First-principles data

According to MS0, Ni7AlGe2 (I4/mmm) (ε_biax = +1.5% in the (001) plane) has a computed electronic band gap of 0.00 eV.

According to HSE, Cu3MnSe2S2 (Cmm2) has a computed electronic band gap of 0.55 eV.

According to HSE, CuZrTiSe4 (Imma) has a computed electronic band gap of 0.30 eV.

At the WC level, GeSi3C3Sn (P3m1) shows a computed electronic band gap of 0.00 eV.

According to DD-r2SCANH with spin-orbit coupling, AgBeAlTe3 (P2_1) has a computed electronic band gap of 2.53 eV.

According to HSE, Rb2Mo(IO3)6 (R-3) has a computed electronic band gap of 1.93 eV.

According to r2SCAN+U, NaWF5 (C2/c) has a computed electronic band gap of 2.74 eV.

At the r²SCAN level, Y4RhCu2Zn (R-3m) shows a computed electronic band gap of 0.00 eV.

At the v2-sregTM level, NiAs-type molybdenum mononitride shows a computed electronic band gap of 0.00 eV. In the lab, MoN (phase not stated) shows a band gap of 0 eV (a metal, no gap).

At the r²SCAN level, LiMnIO6 (P312) shows a computed electronic band gap of 2.38 eV.

According to HSE, Sn5SeS4 (I4/mmm) has a computed electronic band gap of 0.00 eV. Experimentally, SnS0.8Se0.2 (alloy, orthorhombic, Pnma) has a smallest direct gap of 1.2 eV (film, UV-Vis transmission).

At the HSE level, the random-alloy phase of SrxBa1−xO2 (x = 0.257) (I4/mmm) shows a computed electronic band gap of 4.17 eV.

At the HSE level, ZnIn2Ga2As4Te (P1) shows a computed electronic band gap of 1.04 eV.

According to HSE, Ac2Ga2Te (R-3m) has a computed electronic band gap of 0.00 eV.

According to HSE, NaCrAs2O7 (C2) has a computed electronic band gap of 4.56 eV.

At the r²SCAN level, Sr2Mg6AgZn (R-3m) shows a computed electronic band gap of 0.00 eV.

According to HSE12s, CrRh5(10-10) surface (P-62m) (12.0 Å thin film) has a computed electronic band gap of 0.00 eV.

According to GGA-PBEsol, KNaBa2Br6 (R3) has a computed electronic band gap of 4.50 eV.

At the HSE06+D3 level, Bi2Te2S (R-3m) shows a computed electronic band gap of 0.44 eV. Experimentally, Bi2Te2S (R-3m) has a band gap of 0.22 eV (polycrystal, from the Seebeck coefficient against temperature).

According to DFT-LDA, LuH2Se2Cl (P2_1/m) (remark: doubtful: it relaxed to a cell whose proportions differ from the given one's by over 8%) has a computed electronic band gap of 1.14 eV.

At the DFT-LDA level, CdI2-type silicon(IV) sulfide shows a computed electronic band gap of 1.19 eV.

At the HSE level, K2LiBS3 (C2) shows a computed electronic band gap of 4.09 eV.

At the HSE level, Sc4P3S (Cmmm) (ε_biax = -0.8% in the (100) plane) shows a computed electronic band gap of 0.00 eV.

At the r2SCAN+rVV10 level, Pb4SeBr6 (Imm2) shows a computed electronic band gap of 2.28 eV. Experimentally, it has an optical gap of 1.6 eV (single crystal, 298 K, approximate value, reflectance).